Simulation summary

[HSE06] Al1 Cd1 Ga1 P4 Sn1 [I-4, No. 82]: computed least direct gap = 1.83 eV
[SevenNet-l3i5 (machine-learned potential)] strontium tetrasulfide (SrS4) [C2/c, No. 15]: lowest optical phonon at the zone centre (negative if imaginary) = -154.3 cm⁻¹
[r²SCAN] Ge4 Mo1 W1 [P4/mmm, No. 123]: colour CIELAB (L*) = 80, colour CIELAB (a*) = 2, colour CIELAB (b*) = -3, colour CIELAB (C*) = 3
[r2SCAN+rVV10] titanium nitride fluoride (TiNF) [Pmmn, No. 59]: elastic constant (C44) = 19.8 GPa, elastic constant (C55) = 31.3 GPa, elastic constant (C66) = 135 GPa
[a learned potential] melt-quenched amorphous Si0.5Mg0.4Ti0.1O1.124N0.317: density = 2.808 g/cm³, number density = 80.984 atoms/nm³, mean coordination of the cations = 4.429
[r2SCAN+U] O5 Ta1 W1 [C2/c, No. 15]: elastic constant (C44) = 65.9 GPa, elastic constant (C55) = 174 GPa, elastic constant (C66) = 68.5 GPa, elastic constant (C15) = 198 GPa, elastic constant (C25) = -68.5 GPa, elastic constant (C35) = 4.2 GPa
[r2SCAN+U] MgGe2VO6 [P21/c]: largest spin moment within a sphere = 2.20 μB, best other order less best altermagnet = -0.8 meV per magnetic atom
[HSE06] Mg1 Rh5 Zn4 [P4/mmm, No. 123], Zn-site Ga (site 2 of 2), 1/16 substitution (remark: doubtful: the average over energy may be far from the value at the Fermi level itself, and can even change the other way): density of states within about 0.4 eV of the Fermi level = 0.347 states/eV per atom
[r2SCAN, against HSE06's band edges] O5 Pb3 Ti1 [P21, No. 4], interstitial Na: defect's donor level, below the conduction-band bottom = 0.90 eV, defect's deepest level, from the nearer band edge = 0.90 eV
[r2SCAN+rVV10] P6/mmm TaB2(10-12) on Pm-3m PbTiO3(100) (remark: this method failed a lab check: work of separation): work of separation = 2.38 J/m²
[HSE06] B2 C2 Mg1(011) surface [Pnnm, No. 58], outermost layer C, subsurface B, from the bulk band edges: surface electron affinity = 1.80 eV
[r2SCAN+SOC] L12 ZrAl3 [Pm-3m], at 12 GPa: volume = 15.6 Å³ per atom [expt.: ZrAl3 (I4/mmm) at ambient pressure: volume 17.34 Å³/atom (diffraction)]
[BEEF-vdW] Sb4TeSe5 [Cm]: volume = 30.7 Å³ per atom
[r2SCAN+rVV10] Ag3 Bi3 Se8 Sn1 [R-3m, No. 166]: elastic constant (C11) = 95.0 GPa, elastic constant (C12) = 39.7 GPa, elastic constant (C13) = 42.6 GPa, elastic constant (C33) = 72.9 GPa, elastic constant (C44) = 21.3 GPa, elastic constant (C14) = -5.3 GPa
[the study of a defect (r2SCAN+rVV10, against HSE06's band edges)] In2TeS4 [I4/m], interstitial H: defect's formation energy in mid-gap, under the growth that favours it = 1.14 eV
[r²SCAN] Co2 Mo1 Ta3 [Fmm2, No. 42] (remark: metallic, and in good metals electrons carry most of the heat): electronic thermal conductivity by Wiedemann Franz at 300 K = 12 W/(m K), bulk over shear modulus = 2.63, longitudinal sound speed = 5.15 km/s, transverse sound speed = 2.59 km/s, mean sound speed = 2.90 km/s, Debye temperature = 351 K, minimum lattice thermal conductivity = 0.95 W/(m K)